r²SCAN+rVV10 run on PoSe5Tl4 (I4/m) finished: CIELAB lightness L* = 84, CIELAB a* (+ red, − green) = -2, CIE 1976 b* coordinate = 6, CIE 1976 a,b chroma = 7
DFT-r2SCAN run on GdRu2Si2 (I4/mmm) finished: CIELAB lightness L* = 74, CIELAB a* (+ red, − green) = -5, CIE 1976 b* coordinate = 8, CIE 1976 a,b chroma = 10
r²SCAN+rVV10 run on Sr3GeTe4 (Pmn21) finished: cell volume per atom = 36 Å3/atom
PET-OMAD-S (machine-learned potential) run on AlBr4Cu (I-4) finished: cell volume per atom = 29 Å3/atom; vs experiment: AlBr4Cu (P-42c): volume = 29.04 Å³/atom (293 K, diffraction)
r²SCAN+rVV10 run on Ag3Br8MgRb3 (R-3m) finished: VB1–VB2 splitting = 0.00 eV
DFT-HSE06 run on CrLa3N5 (I4/mcm), (101) surface, top layer half a plane of N, then N and La, from the bulk band edges finished: surface electron affinity χ = 2.9 eV
r²SCAN+U run on Ac2InMnO6 (C2/m) finished: m_e*[010] = 1.2 m₀, conduction-band effective mass 7° off the bc-plane normal = 1.4 m₀, electron effective mass at 7° from the c axis = 2.8 m₀
DFT-r2SCAN run on Ag4Au4Te (I4/mmm) finished: reflectivity at 450 nm = 61 %, reflectivity at 550 nm = 63 %, reflectivity at 633 nm = 63 %, reflectivity at 650 nm = 64 %